We ran r2SCAN+rVV10 on BaMnSbF (space group P4/nmm) and found that its maximum local magnetic moment is 4.17 μB, its magnetic polarization J is 0.00 T and its FM stabilisation energy against the most favourable competing order is -328 meV per magnetic atom. When BaMnSbF (P4/nmm) is measured, the ordered moment is 3.66 μB (tetragonal ZrCuSiAs-type, for Mn, 4 K, neutron powder diffraction). We ran PBEsol on CaF2 (space group Fm-3m) and found that its elastic stiffness coefficient c44 is 33.50 GPa, its Hill-averaged Poisson ratio is 0.293, its longitudinal wave velocity of the polycrystalline aggregate is 6.651 km s⁻¹, its isotropic aggregate VS is 3.601 km s⁻¹ and its elastic Debye temperature θD is 504.7 K. In experiments on CaF2 (Fm-3m), the C44 is 33.8 GPa (fluorite, single crystal, 295.5 K, adiabatic), the Poisson's ratio is 0.29 (fluorite, isotropic polycrystal average), the longitudinal speed of sound is 6.66 km/s (fluorite, polycrystal), the transverse speed of sound is 3.665 km/s (fluorite, 295.5 K, Hill average of single-crystal constants, pulse ultrasonic) and the Debye temperature is 474 K (fluorite, calorimetric). When ScInGaN3 (space group P3m1) is calculated with PBEsol, the bulk modulus is 204 GPa. When the (101) surface of BaRh2B2 (space group Fddd) is calculated with r2SCAN, the surface energy per unit area is 1.1 J/m^2.